First-principles data

Fe2CoPtNi2 (P4mm, No. 99), biaxial ε∥ = -2.4%, (110) plane / r2SCAN / lattice constant a: 2.613 Å / lattice constant c: 10.44 Å / density: 11.28 g/cm³ / mean distance to the nearest neighbour: 2.466 Å / shortest distance from Fe to its first shell of neighbours: 2.439 Å / longest distance from Fe to its first shell of neighbours: 2.613 Å
RbClO3 (R3m, No. 160) / r2SCANh / lattice constant a: 6.075 Å / lattice constant c: 8.092 Å [experiment: a = 6.092, c = 8.129 Å (KBrO3 type)]
Nowotny chimney-ladder Mn15Si26 / vdW-DF2 / lattice constant a: 5.598 Å / lattice constant c: 66.490 Å [experiment: a = 5.52 Å (Nowotny chimney ladder, tetragonal)]
In2SbGaAlAs5 (Cm, No. 8), +4.5% strain applied along the [001] axis / r2SCAN / lattice constant a: 20.86 Å / lattice constant b: 4.108 Å / lattice constant c: 6.451 Å / density: 5.039 g/cm³ / mean distance to the nearest neighbour: 2.529 Å / shortest distance from Al to its first shell of neighbours: 2.444 Å
layered LiMoO2 (R-3m, No. 166) / r2SCAN / lattice constant a: 2.768 Å / lattice constant c: 16.07 Å / density: 6.301 g/cm³ / mean distance to the nearest neighbour: 2.069 Å / shortest distance from Li to its first shell of neighbours: 2.052 Å / longest distance from Li to its first shell of neighbours: 2.052 Å [experiment: a = 2.866, c = 15.474 Å (neutron powder diffraction)]
SrCaAl4O8 (Imm2, No. 44) / HSE06 / lattice constant a: 8.009 Å / lattice constant b: 8.929 Å / lattice constant c: 4.997 Å
AgInSeTe (I212121) / HSE06 / lattice constant a: 6.302 Å / lattice constant b: 6.417 Å / lattice constant c: 12.33 Å / density: 5.717 g/cm³ / mean distance to the nearest neighbour: 2.688 Å / mean distance from Se to its 4 nearest neighbours: 2.667 Å
GeBi4STe6 (P-3m1, No. 164) / r2SCAN+rVV10 / lattice constant a: 4.306 Å / lattice constant c: 24.12 Å / density: 7.316 g/cm³ / mean distance to the nearest neighbour: 3.024 Å
AcCuF6 (C2/m, No. 12), at p = 5 GPa / HSE06 / lattice constant a: 6.093 Å / lattice constant b: 7.049 Å / lattice constant c: 4.657 Å / density: 6.890 g/cm³ / mean distance to the nearest neighbour: 1.953 Å / shortest distance from Ac to its first shell of neighbours: 2.614 Å
In2Al2NSb3 (Pmm2, No. 25) / r2SCAN / lattice constant a: 4.052 Å / lattice constant b: 8.666 Å / lattice constant c: 5.884 Å / density: 5.327 g/cm³ / mean distance to the nearest neighbour: 2.407 Å / mean distance from Al to its 2 nearest neighbours: 2.395 Å
SnGeSSe (Pmmn, No. 59), at p = 0.5 GPa / PBEsol / lattice constant a: 3.973 Å / lattice constant b: 5.637 Å / lattice constant c: 8.004 Å / density: 5.601 g/cm³ / mean distance to the nearest neighbour: 2.744 Å / shortest distance from Se to its first shell of neighbours: 2.806 Å
foordite (SnNb2O6) / rVV10 / lattice constant a: 17.332 Å / lattice constant b: 4.939 Å / lattice constant c: 5.656 Å / cell angle β: 91.37 degrees [experiment: SnNb2O6 (C2/c): a = 17.12 Å (film, 20 nm, X-ray diffraction, on the paper's own axes)]
Sc2SbBi (P63/mmc, No. 194), at p = 1 GPa / r2SCAN / lattice constant a: 4.187 Å / lattice constant c: 13.76 Å / density: 6.685 g/cm³ / mean distance to the nearest neighbour: 2.947 Å / shortest distance from Bi to its first shell of neighbours: 3.010 Å / longest distance from Bi to its first shell of neighbours: 3.010 Å
B33 HfPt (Cmcm) / revPBE / lattice constant a: 3.418 Å / lattice constant b: 10.407 Å / lattice constant c: 4.330 Å
InGaAs2 (R-3m), Tl substituting for Ga, 1 in 7 / PBEsol / lattice constant a: 3.923 Å / mean distance from the doped site to its 6 nearest neighbours: 2.878 Å / change in volume per atom: 2.033 %
In4AlP2Sb3 (Imm2, No. 44) / r2SCAN / lattice constant a: 4.382 Å / lattice constant b: 4.410 Å / lattice constant c: 30.98 Å / density: 5.066 g/cm³ / mean distance to the nearest neighbour: 2.662 Å / mean distance from Al to its 4 nearest neighbours: 2.577 Å
Cu6ZnO8 (Fm-3m, No. 225), Al_{Zn} center, site fraction 1/4 / r2SCAN / lattice constant a: 8.988 Å / mean distance from the doped site to its 8 nearest neighbours: 2.112 Å / change in volume per atom: -0.466 %
Ba2SiO4 (P21/m, No. 11), biaxial ε∥ = -1.2%, (100) plane / HSE06 / lattice constant a: 5.903 Å / lattice constant b: 5.655 Å / lattice constant c: 7.685 Å / density: 4.877 g/cm³ / mean distance to the nearest neighbour: 1.922 Å / shortest distance from Si to its first shell of neighbours: 1.631 Å [experiment: unstrained Ba2SiO4 (Pnma): density = 5.48 g/cm³ (Eu2+-activated phosphor)]
Ag6InSb (P4/mmm) / r2SCAN / lattice constant a: 4.175 Å / lattice constant c: 8.656 Å
SrRhIrGe2 (I-4m2), +0.5% biaxial strain in the (110) plane / r2SCAN / lattice constant a: 4.203 Å / lattice constant c: 10.90 Å / density: 9.108 g/cm³ / mean distance to the nearest neighbour: 2.625 Å / shortest distance from Sr to its first shell of neighbours: 3.298 Å / longest distance from Sr to its first shell of neighbours: 3.441 Å
K2O2 (Cmce, No. 64) / revTPSS / lattice constant a: 6.756 Å / lattice constant b: 7.030 Å / lattice constant c: 6.476 Å [experiment: a = 6.736, b = 7.001, c = 6.479 Å (diffraction, on the paper's own axes)]
InBr3 (C2/m, No. 12) / vdW-DF3-opt2 / lattice constant a: 6.741 Å / lattice constant b: 11.670 Å / lattice constant c: 6.650 Å / cell angle β: 109.26 degrees [experiment: a = 6.646, b = 11.641, c = 6.633 Å (diffraction, on the paper's own axes)]
Ruddlesden-Popper Sr2TiO4 (I4/mmm, No. 139), Er_{Sr} center, site fraction 1/10 / PBEsol / lattice constant a: 3.869 Å / lattice constant c: 12.40 Å / mean distance from the doped site to its 9 nearest neighbours: 2.564 Å / change in volume per atom: -0.858 %
FeCoSi (Pnma, No. 62), biaxial ε∥ = +1.2%, (010) plane / PBEsol / lattice constant a: 4.857 Å / lattice constant b: 3.684 Å / lattice constant c: 7.119 Å / density: 7.450 g/cm³ / mean distance to the nearest neighbour: 2.309 Å / shortest distance from Co to its first shell of neighbours: 2.282 Å [experiment: FeCoSi (Pnma): a = 4.942, b = 3.776, c = 7.172 Å (powder, Guinier X-ray diffraction, on the paper's own axes)]